Calculated properties

revTPSS predicts that cubic perovskite MnKF3 [Pm-3m] has a spin magnetic moment of Mn of 4.14 μB. Measurements on it find an ordered moment of 5.1 μB (perovskite, for Mn, neutron diffraction).
RPBE predicts that Heusler GaVMn2 has a spin magnetic moment of Mn of 1.50 μB and a spin magnetic moment of V of 0.92 μB. In the lab, it shows an ordered moment of 1.28 μB (for Mn, with roughly 8% anti-site disorder, at 6 K, by neutron diffraction) and an ordered moment of 0.7 μB (for V, with roughly 8% anti-site disorder, at 6 K, by neutron diffraction).
r²SCAN gives chalcopyrite MnGeAs2 a spin magnetic moment of Mn of 4.08 μB.